DFT results

With PBEsol+SOC, we obtain for a (0 0 1)-oriented SrAgCrTe$_3$ surface (space group No. 11) (9.4 Å slab) a maximum local spin moment of 3.314 μ_B and a largest absolute orbital contribution to an atom's magnetic moment of 0.038 μ_B.
With r²SCAN, we obtain for Na$_4$PbO$_4$ (space group No. 2) an elastic modulus c$_{44}$ of 18.6 GPa, an elastic modulus c$_{55}$ of 19.1 GPa, an elastic modulus c$_{66}$ of 26.6 GPa, an elastic modulus c$_{14}$ of 1.2 GPa, an elastic modulus c$_{15}$ of 2.0 GPa and an elastic modulus c$_{16}$ of -2.0 GPa.
With r²SCAN, we obtain for MgRuPdSn (space group No. 216) a ⟨q$_{Bader}$⟩(Mg) of 1.61 e, a ⟨q$_{Bader}$⟩(Ru) of -1.05 e, a ⟨q$_{Bader}$⟩(Pd) of -0.96 e and a ⟨q$_{Bader}$⟩(Sn) of 0.41 e.
Calculations on Ti$_4$Co$_2$Ni$_3$ (space group No. 12) with r²SCAN yield a bulk modulus of 160 GPa.
With r2SCAN+rVV10, we obtain for C$_6$H$_4$BF$_3$O$_2$ (space group No. 2) a bulk modulus of 14 GPa.
With r2SCAN+rVV10, we obtain for La$_2$CuSbS$_5$ (space group No. 62) a calculated E$_{gap}$ of 0.80 eV. Experiment gives La2CuSbS5 (Ima2) a band gap of 2.06 eV.
Calculations on N on O's site next to interstitial H in monoclinic HfO2 (space group P21/c) with r²SCAN (remark: the host may rearrange around N_O–H_i(+5); N_O–H_i(+5) may not be converged) yield a metastable transition level (+5/+4) above E$_v$ of 0.37 eV.
With r2SCAN+rVV10, we obtain for LaYAsSe (space group No. 160) a density of states at the Fermi energy of 0.36 per eV per atom.
Calculations on C8O4Se2 (space group Pnnm) (at 1 GPa) with DFT-LDA yield a calculated E$_{gap}$ of 1.03 eV.
Calculations on a (100) slab of Hf$_2$Si (film thickness ~10 Å) with HSE (remark: doubtful: this k-mesh is coarse for a metal) yield an electron work function of 2.93 eV.
With r²SCAN, we obtain for Ta$_2$Nb$_2$CN (space group No. 156) ((11$\bar{2}$0) biaxial strain, ε = -2%) a unit cell dimension a of 3.082 angstrom, a unit cell dimension c of 9.597 angstrom, a ρ of 11.87 g/cm^3, an average nearest-neighbor distance ⟨d$_{NN}$⟩ of 2.141 angstrom, a smallest first-neighbour distance of carbon of 2.148 angstrom and a maximum distance from C to its first-shell neighbors of 2.195 angstrom.
With r²SCAN, we obtain for Ag$_5$In$_3$ (space group No. 65) a resistivity × MFP, worst axis of 11.7 ×10⁻¹⁶ Ω m².